Calculated properties

the free ion's multiplets predicts that YbPO$_{4}$ (ytterbium phosphate) (No. 63) has a free-ion μ$_{eff}$ of the f ion at room temperature of 4.5 μ_B. HSE (25% exact exchange in Si, 33% in Ge) defect energies with mass action predicts that gallium-doped silicon with a dopant concentration of 10^20 cm⁻³, grown at 1200 °C under a hydrogen partial pressure of 10^−2.5 bar and subsequently annealed at 400 °C has a log10 p (cm^-3) of 20.00, a log₁₀(solubility/cm⁻³) of 20.06 and a supersaturation Δμ of -0.0361 eV. r²SCAN+U gives FeO (iron(II) oxide) (No. 2) a D$_{calc}$ of 5.81 g/cc and an E$_{hull}$ (compound itself excluded from the hull) of 20 meV atom⁻¹. In the lab, FeO (wüstite, NaCl type, Fm-3m) shows a density of 5.7 g/cm³ (iron-deficient Fe1-xO). r²SCAN+rVV10 predicts that alpha-CoI2 (P-3m1) has a D$_{calc}$ of 5.66 g/cc and a cohesive energy of the solid of 2.88 eV atom⁻¹. When it is measured, the density is 5.6 g/cm³ and the cohesive energy is 2.52 eV per atom (heats of formation). PW91 gives Y$_{2}$C (diyttrium carbide) (No. 166) a DOS within ~0.2 eV of E$_{F}$ of 0.931 states/eV per atom and a Fermi velocity averaged over the Fermi surface of 2.204 10⁵ m/s. r2SCAN predicts that W$_{3}$NiB$_{3}$H (No. 63) has an E$_{f}$ of -0.19 eV atom⁻¹. PBEsol predicts that intermetallic ScAlIn$_{2}$ (No. 123) has a longitudinal sound speed in the polycrystalline material of 4.494 km/s, a transverse acoustic velocity v$_{T}$ in polycrystalline form of 2.513 km/s and an elastic Debye temperature θ$_{D}$ of 305.5 K. r²SCAN+rVV10 predicts that SiBr2Cl4 (P1) has a calculated energy band gap of 1.37 eV. r2SCAN predicts that CuGaGe2P4 (I-4) has a cell volume per atom of 19.4 Å³/atom. PBEsol gives In$_{5}$Al$_{2}$PAs$_{6}$ (No. 44) a calculated minimum direct energy gap of 0.240 eV. PET-OMAD, quasi-harmonic to first order (on a structure that the potential relaxed and DFT didn't) predicts that intermetallic SrAgHg (No. 44) has a direction-averaged linear CTE at room temperature (MLIP) of 20.2 10⁻⁶/K, a thermodynamic Grüneisen parameter at room temperature computed with a machine-learned interatomic potential of 1.48, an a-axis CTE at room temperature (MLIP) of 18.8 10⁻⁶/K, a linear thermal expansion coefficient along the b axis at room temperature from a machine-learned potential of 33.0 10⁻⁶/K and an axial thermal expansivity (1/c)(dc/dT) at room temperature from an ML potential of 8.9 10⁻⁶/K. an independent-particle absorption spectrum (r²SCAN, shifted to G0W0's gap) predicts that Ba3LuSb2O9 (Immm) (gap: G0W0, wavelength: 285, thickness: 500) has a calculated optical absorption edge minus bandgap of 0.14 eV, a refractive index at a wavelength of 285 nm of 2.26 and a double refraction for 285 nm light of 0.748. r2SCAN predicts that CsPd$_{4}$CdTe$_{2}$ (cesium palladium cadmium telluride) (No. 123) has a D$_{calc}$ of 7.32 g/cc, an E$_{hull}$ (compound itself excluded from the hull) of 162 meV atom⁻¹, a cohesive energy of the solid of 3.26 eV atom⁻¹ and a total DOS at the Fermi energy of 0.56 per eV per atom. HSE06+D3 predicts that GaSeI (No. 31) has an E$_{f}$ of -0.64 eV atom⁻¹. PBEsol gives CsW$_{3}$O$_{9}$ (cesium tungsten oxide) (No. 191) (-0.5% axial strain in the [0001] direction) a DOS within ~0.4 eV of E$_{F}$ of 0.121 states/eV per atom, a strain-induced change in total energy of 0.708 meV atom⁻¹ and a stress along the uniaxial loading direction (positive for tension) of -2.888 GPa. r²SCAN, from the optical spectrum predicts that intermetallic CaMgCd (No. 38) has a Drude plasma frequency of 3.90 eV. r2SCAN predicts that Ba4Co2Fe2O11 (R-3m) has a net magnetization of 0.00 μB/atom. r2SCAN predicts that SrCa2In2Ge (Cmcm) has a D$_{calc}$ of 4.28 g/cc, an E$_{hull}$ (compound itself excluded from the hull) of 60 meV atom⁻¹, a cohesive energy of the solid of 3.05 eV atom⁻¹ and a total DOS at the Fermi energy of 0.36 per eV per atom. HSE06 predicts that RbCuZrTe3 (Cmc21) has an E$_{f}$ of -0.97 eV atom⁻¹. HSE06 predicts that Ba$_{2}$ReTcO$_{6}$ (barium rhenium technetium oxide) (No. 225) has an E$_{f}$ of -2.20 eV atom⁻¹. r²SCAN+U gives Y$_{2}$CoPa$_{4}$O$_{14}$ (yttrium cobalt protactinium oxide) (No. 12) a bulk modulus B$_{0}$ of 202 GPa. LAK gives Sr$_{4}$SO$_{3}$ (No. 221) (remark: doubtful: it includes the strain energy of another functional's geometry) an E$_{f}$ of -2.65 eV atom⁻¹. r2SCAN predicts that KNaO (potassium sodium oxide) (No. 129) has a r2SCAN electronic dielectric constant of 2.91. r2SCAN gives intermetallic Li$_{3}$Ga$_{2}$ (No. 166) a cell volume per atom of 14.9 Å³/atom. In experiments on it, the volume is 15.30 Å³/atom (diffraction). a learned potential, harmonic, on a structure that the potential relaxed and DFT didn't predicts that MgNi$_{2}$P$_{2}$ (magnesium nickel phosphide) (No. 139) has a wavenumber of the lowest-lying q = 0 optical phonon computed with an ML potential (negative for an unstable mode) of 137 1/cm, an ω$_{max}$(Γ) (MLIP, no LO-TO splitting) of 507 1/cm, a phonon ω$_{min}$ over cell-doubling q (ML potential, < 0 if imaginary) of 76 1/cm, an imaginary soft-mode frequency from an ML potential (most negative value, 0 if none) of 0 1/cm, a MLIP maximum phonon frequency of 508 1/cm and a mean phonon frequency ⟨ω⟩ (MLIP) of 231 1/cm. G0W0 with spin-orbit coupling predicts that RaBaNH (No. 166) has a calculated energy band gap of 1.84 eV. r2SCAN gives CsRb$_{2}$LiW$_{2}$O$_{8}$ (No. 164) an E$_{f}$ of -2.35 eV atom⁻¹. PBE predicts that LiFeO$_{2}$ (lithium iron(III) oxide) (No. 115) has a calculated direct gap E$_{g}$^dir of 1.49 eV. HSE06 gives elpasolite Cs$_{2}$KAlF$_{6}$ (No. 225) a calculated direct gap E$_{g}$^dir of 9.41 eV. PBEsol on HSE06 bands with spin–orbit coupling predicts that 1T-tin disulfide has an isotropically averaged electron mobility μ$_{e}$ at room temperature of 74.48 cm²/(V s), an electron mobility perpendicular to the c axis at room temperature of 78.91 cm²/(V s), an electron mobility parallel to c at room temperature of 65.62 cm²/(V s), an electron mobility (strain-plane average, 300 K) of 78.91 cm²/(V s), an electron mobility μ$_{⊥}$ (perpendicular to the strained plane, T = 300 K) of 65.62 cm²/(V s) and a μ$_{p}$ at room temperature (isotropic average) of 17.26 cm²/(V s). As measured, it has an electron mobility of 50 cm²/(V s) (single crystal) and an electron mobility of 18 cm²/(V s) (Hall mobility, n-type). r2SCAN gives intermetallic Os$_{2}$TiSn (No. 225) a D$_{calc}$ of 14.60 g/cc, an E$_{hull}$ (compound itself excluded from the hull) of 95 meV atom⁻¹ and a cohesive energy of the solid of 6.30 eV atom⁻¹. r²SCAN+U+rVV10 gives K3CrF6 (Fm-3m) (remark: the magnetic order is undecided) a largest atom-resolved magnetic moment of 2.39 μ_B, a saturation magnetic polarisation J$_{s}$ of 0.21 T and an E(lowest non-FM order) − E(FM) of 0.0 meV per magnetic atom.